Li3GaRh2O6 (C2/m, No. 12) / DFT-HSE06 / calculated smallest valence-to-conduction band separation at the same k-point: 3.85 eV / calculated Eg^SOC: 3.83 eV
beta-boron suboxide / DFT-r2SCAN / averaged B self-IFC: 414 N/m / averaged O self-IFC: 440 N/m
V4C2SbS (P-6m2, No. 187), Mössbauer hyperfine parameters of 121Sb / DFT-r2SCAN / Sb isomer shift relative to InSb: -0.07 mm/s / e²qQ for Sb: 10.76 mm/s / Vzz(Sb): -24.5 ×10²¹ V/m² / electric field gradient asymmetry η at the antimony nucleus: 0.00
Sr2MgRhO6 (I4/m, No. 87) / DFT-r2SCAN / energy offset ΔE to the next same-spin valence band: 0.00 eV
ordered Zr0.25Ti0.75B (Pmm2, No. 25) / optB86b-vdW / density of states within about 0.2 eV of the Fermi energy: 0.699 states/eV per atom
Y4GaCTe (Cmcm) / DFT-r2SCAN / Vzz(Te): -9.33 ×10²¹ V/m² / electric field gradient asymmetry η at the tellurium nucleus: 0.43
silver monofluorophosphate (C2/c, No. 15), O-site N, site 8f at 0.18 0.34 0.32 / r²SCAN with HSE06 band edges (remark: further charges may be stable) / ZPL for capture of a valence-band hole (initial charge state -1): 1.54 eV / lattice relaxation energy for hole capture by the -1 charge state: 0.44 eV / classical barrier for nonradiative hole capture in charge state -1: 0.69 eV / luminescence band maximum for radiative capture of a hole by the defect with charge -1: 1.10 eV
SnP2Se6 (R3, No. 146) / r²SCAN and r²SCAN+rVV10 / ordinary index of refraction no (E ⊥ c): 3.046 / refractive index for light polarized along the c axis: 2.483
Zr2NbTe7 (I4/mmm) / r²SCAN+rVV10 / volume: 25.7 A^3/atom
V12Pt3Ga (Pmmm, No. 47) / DFT-r2SCAN / ρλ figure of merit along the worst transport axis: 30.3 ×10⁻¹⁶ Ω m²
BaTi2F10 (C2/c, No. 15) / DFT-r2SCAN / ion-clamped dielectric constant: 2.62 / ionic dielectric constant: 7.88 / refraction index: 1.62 / linear birefringence: 0.018 / normal-incidence reflectivity from ε∞: 0.056 / optical polarizability: 14.9 Å³ per formula unit
defect chalcopyrite mercury thiogallate (I-4, No. 82) / DD-r²SCANH with spin-orbit coupling / calculated band gap: 3.05 eV; vs measured: band gap 2.79 eV
LaIrCuZn (R3m, No. 160) / DFT-r2SCAN / ρλ figure of merit along the worst transport axis: 21.9 ×10⁻¹⁶ Ω m²
MnCo2Ge (Fm-3m, No. 225), +1.6% uniaxial strain along [111], other dimensions held / rev-vdW-DF2+SOC / magnetic moment: 1.25 μB per atom; vs measured: unstrained MnCo2Ge (Fm-3m): saturation moment per atom 1.278 μB (saturation magnetisation)
CoGa2S4 (I-4), spins 120° spiral / PBEsol+U / maximum local spin moment: 2.325 μB / total energy relative to the calculation initialised with parallel magnetic moments: -4.103 meV per Co atom
NiRu4Ir5 (P4/mmm) / DFT-r2SCAN / Im ε_inter at ħω = 3 eV: 21 / Im ε_inter at ħω = 5 eV: 5.9
NiFe3O6 (Cmmm) / DFT-r2SCAN (remark: not the ground state) / mean NN distance: 1.870 Å
RbHg2AuCl8 (P-1, No. 2) / r²SCAN+rVV10 / Bader partial charge averaged over Rb sites: 0.88 e / Bader partial charge averaged over Hg sites: 0.88 e / Bader partial charge averaged over Au sites: 0.87 e / Bader partial charge averaged over Cl sites: -0.44 e
Cs2SrCeSe4 (P2/m, No. 10) / r²SCAN+rVV10 / distance to the convex hull: 21 meV per atom / atomization energy per atom: 4.22 eV atom⁻¹ / theoretical density: 4.82 g cm⁻³
WTe7O24 (P-1, No. 2) / DFT-r2SCAN / elastic shear modulus: 114 GPa / Young's modulus of elasticity: 255 GPa
K2NaAlSb2 (Ibam) / r²SCAN+rVV10 shifted to the HSE06 gap / calculated offset of the absorption onset above the band gap: 0.46 eV / direct absorption onset at α = 10 μm⁻¹: 2.32 eV / linear absorption coefficient (direct transitions, 589 nm): 1.1 per μm / ideal solar conversion efficiency of a 0.5 micron thick PV cell without phonon-assisted absorption: 16.9 %
ZnSn0.625Ge0.375P2 (I-42d), random alloy / DFT-r2SCAN / volume: 21.6 A^3/atom
CaBiTaO6 (P-31c) / DFT-r2SCAN / ∂Eg/∂p: 25.4 meV/GPa / calculated volumetric deformation potential of the energy gap: -2.19 eV / calculated volume deformation potential of the minimum direct band gap: -2.44 eV / modulus of hydrostatic compression: 86.2 GPa
BeZn3Te4 (P-4m2) / DFT-r2SCAN / volume: 27.1 A^3/atom
Pb-doped TeO2 glass (14 cation % Pb) / r²SCAN+rVV10 (remark: a learned potential made the glass) / density (d): 5.977 g cm⁻³ / Young's modulus of elasticity: 40.496 GPa / mean coordination of the cations: 4.362 / average bond distance: 2.102 Å / formation energy E_f: -1.122 eV atom⁻¹
LiSi2B (P42/nmc, No. 137) / DFT-r2SCAN / electron DOS mass mde: 2.4 m_0 / effective density of states in the conduction band at 300 K: 9.2e+19 per cm³ / E_CB2 − E_CB1: 0.00 eV / hole mass: 0.28 m_0 / m*_DOS,h: 0.28 m_0 / 300 K effective density of valence-band states NV: 3.7e+18 per cm³
NaYMgWO6 (P21, No. 4) / DFT-r2SCAN / Pugh's ductility index (B/G): 1.81 / longitudinal sound velocity: 6.35 km s⁻¹ / transverse speed of sound: 3.58 km s⁻¹ / average elastic wave velocity vm: 3.98 km s⁻¹ / Debye temperature: 527 K / minimum lattice thermal conductivity: 1.5 W/(m K)
UPdSb2 (P4/nmm) / PBEsol+D3(BJ) / calculated band gap: 0.00 eV
Ti2Al4C5 (R-3m, No. 166) / DFT-r2SCAN (remark: metallic, and in good metals electrons carry most of the heat) / Pugh's ductility index (B/G): 1.51 / longitudinal sound velocity: 10.1 km s⁻¹ / transverse speed of sound: 6.01 km s⁻¹ / average elastic wave velocity vm: 6.66 km s⁻¹ / Debye temperature: 894 K / minimum lattice thermal conductivity: 2.5 W/(m K)
C6H11NO (C2/c, No. 15) / r²SCAN with spin–orbit coupling / valence-band spin splitting: 0.00 meV / linear spin-splitting coefficient for holes: 0.00 eV Å / CB spin splitting: 0.00 meV / linear spin-splitting coefficient of the conduction band: 0.00 eV Å
La2MgZnS5 (Cmc21, No. 36) / DFT-r2SCAN / averaged La self-IFC: 115 N/m / averaged Mg self-IFC: 72 N/m / averaged Zn self-IFC: 112 N/m / averaged S self-IFC: 106 N/m
Cs2PbNiBr6 (Fm-3m, No. 225) / DFT-HSE06 / magnitude of the largest Ni magnetic moment within atomic spheres: 1.63 μB